Calculated properties

We ran r²SCAN+rVV10 on the Mössbauer hyperfine parameters of 121Sb in triclinic ordered Sb2Se2.625S0.375 (P-1, #2) and found that its site-averaged isomer shift δ_IS (rel. to InSb) is -5.95 mm/s.

We ran HSE06 on a neutral H interstitial in Ca2Ir4ZnGa3 (P-4m2) (40-atom cell, from the pure elements) (remark: doubtful: it includes the strain energy of another functional's geometry) and found that its ΔE_f is -0.2 eV.

We ran r²SCAN+rVV10 with HSE06 band edges on orthorhombic YF3(010) covered by cubic LaPt2(110) (remark: this method failed a lab check: a barrier's change between two metals on one substrate) and found that its n-SBH is 2.98 eV and its p-SBH is 7.34 eV.

When monoclinic LiSrB3S6 (Cc, #9) is calculated with r2SCAN, the largest component of the Pockels tensor is 1.51 pm/V, the maximum electro-optic figure of merit n³r is 12.9 pm/V and the maximum electro-optic figure of merit n³r/ε (ε along the field) is 1.78 pm/V.

When Ca2AgAu3Al4 (P-4m2) is calculated with r2SCAN, the interband part of Im ε(ω) at a photon energy of 0.5 eV is 105, the interband part of Im ε(ω) at a photon energy of 0.75 eV is 70, the interband part of Im ε(ω) at a photon energy of 1 eV is 36, the interband part of Im ε(ω) at a photon energy of 1.25 eV is 21, the interband part of Im ε(ω) at a photon energy of 1.5 eV is 17 and the interband part of Im ε(ω) at a photon energy of 2 eV is 11.

We ran r2SCAN on tetragonal Y2NiAuAl6 (P4mm, #99) (remark: metallic, and in good metals electrons carry most of the heat) and found that its bulk-to-shear modulus ratio is 2.03, its longitudinal sound velocity is 5.54 km s⁻¹, its transverse speed of sound is 3.02 km s⁻¹, its average sound velocity is 3.37 km s⁻¹, its T_D is 379 K and its minimum lattice thermal conductivity κ_min is 0.92 W m⁻¹ K⁻¹.

When monoclinic K2CN2 (C2/m, #12) is calculated with HSE06, the V/N is 18 Å³ per atom.

We ran HSE06 on monoclinic ZnMnPa2O8 (C2, #5) and found that its calculated band gap is 3.1 eV.

We ran r2SCAN on cubic CaScMgIn (F-43m, #216) and found that its per-atom electron population of the occupied Sc(3d) states is 1.9, its occupied Sc 3d band center relative to the Fermi level is -1.29 eV, its per-atom electron population of the occupied In(5s) states is 1.4, its occupied In 5s band center relative to the Fermi level is -5.76 eV, its per-atom electron population of the occupied In(5p) states is 3.4 and its occupied In 5p band center relative to the Fermi level is -1.91 eV.

We ran r²SCAN+U on MnCr2AsO8 (Cmmm) and found that its Re(ε) at 633 nm is 5.9 and its imaginary part of the dielectric constant at a wavelength of 633 nm is 0.70.

We ran r²SCAN+U on tetragonal GaHfMoO6 (P42nm, #102) and found that its largest sphere-integrated spin magnetic moment is 0.55 μB, its average spin splitting within 1 eV below the valence band maximum is 0.033 eV, its splitting between spin-up and spin-down bands averaged over the bottom 1 eV of empty states is 0.045 eV and its ΔE (lowest non-altermagnetic order minus lowest altermagnetic order) is 0.1 meV per magnetic atom.

We ran PBEsol on a Sn substitutional on Sb (Sn_Sb) in trigonal Ba3MnSb2O9 (P-3m1, #164) (sublattice concentration 1/4) and found that its substitution energy is -0.7 eV.

When SiCl2F3I (Cmce) (at 0.5 GPa) is calculated with r²SCAN+D3(BJ), the hole effective mass (harmonic mean over directions) is 1.305 m0.

When tetragonal Ra3Pa2O7 (I4/mmm, #139) is calculated with r2SCAN, the calculated band gap in the presence of spin-orbit coupling is 0.00 eV.

We ran HSE06 + SOC on trigonal W2MoS6 (P3m1, #156) and found that its thermoelectric power of the undoped crystal at 900 K is -120 μV/K.

We ran r²SCAN+rVV10 on monoclinic K3SnSb3 (Cm, #8) and found that its density of states at the Fermi level with spin-orbit coupling is 0.005 per eV per atom.

We ran r2SCAN on hexagonal CaCuGe (P-6m2, #187) and found that its V/N is 20 Å³ per atom. As measured, CaCuGe (Pna21) has a volume of 19.46 Å³/atom (diffraction).

We ran PBEsol+DMFT on monoclinic Mn3Co7Pt2 (Pm, #6) and found that its largest long-lived d-shell local moment in the paramagnetic state is 2.821 μB and its largest instantaneous d-shell moment m_inst is 3.203 μB.

When triclinic C36H34N4O4 (P-1, #2) is calculated with r²SCAN+rVV10, the mean Bader basin volume V_Bader of C is 9.9 Å^3, the mean Bader basin volume V_Bader of H is 6.2 Å^3, the mean Bader basin volume V_Bader of O is 14.6 Å^3 and the mean Bader basin volume V_Bader of N is 13.5 Å^3.

We ran r²SCAN+rVV10 on orthorhombic ScGeTe4 (Cmc21, #36) and found that its 44 component of the elastic stiffness tensor in Voigt notation is 17.5 GPa, its 55 component of the elastic stiffness tensor in Voigt notation is 13.3 GPa and its 66 component of the elastic stiffness tensor in Voigt notation is 14.1 GPa.

We ran r²SCAN+rVV10 with HSE06 band edges on N on Te's site in Ga4GeSb2Te (I-42m) and found that its (0/-) charge transition level above the VBM is 0.01 eV and its (0/-) charge transition level below the CBM is 0.90 eV.

We ran r²SCAN + SOC on hole transport in cubic TiFeCoGa (F-43m, #216) (remark: The undoped crystal's own electrons and holes change the coefficient by 10 μV/K or more up to 10¹⁹ per cm³ at 300 K, up to 10²⁰ at 600 K and up to 10²⁰ at 900 K, and the second set's often at heavier doping and lower temperature too. Those values hang on the gap, and on giving electrons and holes the same relaxation time. HSE06 gives these bands a gap of 1.01 eV) and found that its maximum PF/τ at 600 K with a Seebeck coefficient of at least 100 μV/K in magnitude is 14 ×10¹⁰ W/(m K² s).

When orthorhombic In8GaBi2 (Immm, #71) is calculated with r2SCAN, the V_zz at the Ga nucleus is 5.46 ×10²¹ V/m², the (V_xx − V_yy)/V_zz at the Ga site is 0.15, the Ga quadrupolar coupling constant C_Q (absolute value) is 22.6 MHz, the highest Ga NQR frequency is 11.3 MHz, the V_zz at the Bi nucleus is 19.3 ×10²¹ V/m² and the (V_xx − V_yy)/V_zz at the Bi site is 0.95.

We ran r²SCAN with HSE06 band edges on a vacancy on the O sublattice (V_O) in monoclinic La2Zr2O7 (C2/m, #12) (direct coordinates 0 0 0.5, Wyckoff symbol 2c) and found that its ZPL for capture of a valence-band hole (initial charge state +1) is 3.28 eV, its Franck–Condon shift for hole capture at charge +1 is 1.16 eV, its mean phonon energy of the q → q + 1 hole-capture transition with q = +1 is 44 meV, its lower-bound estimate of the Huang–Rhys parameter S for hole trapping in charge state +1 is 26.6, its classical barrier for nonradiative hole capture in charge state +1 is 0.96 eV and its peak emission energy E_em for hole capture at charge +1 (if radiative) is 2.11 eV.